DFT results

formula, space group, measured, method, volume [Å³ per atom]
InGa2AlSb4, P3m1, -, hybrid DFT (HSE06), 30.5
A15 niobium-germanium, Pm-3n, volume = 17.25 Å³/atom (diffraction), hybrid DFT (HSE06), 16.9
tetragonal SrMgPt2Sn intermetallic, I-4m2, -, DFT (r2SCAN), 22.2
tetragonal ScRuPtSn intermetallic, I-4m2, -, DFT (LDA), 16.2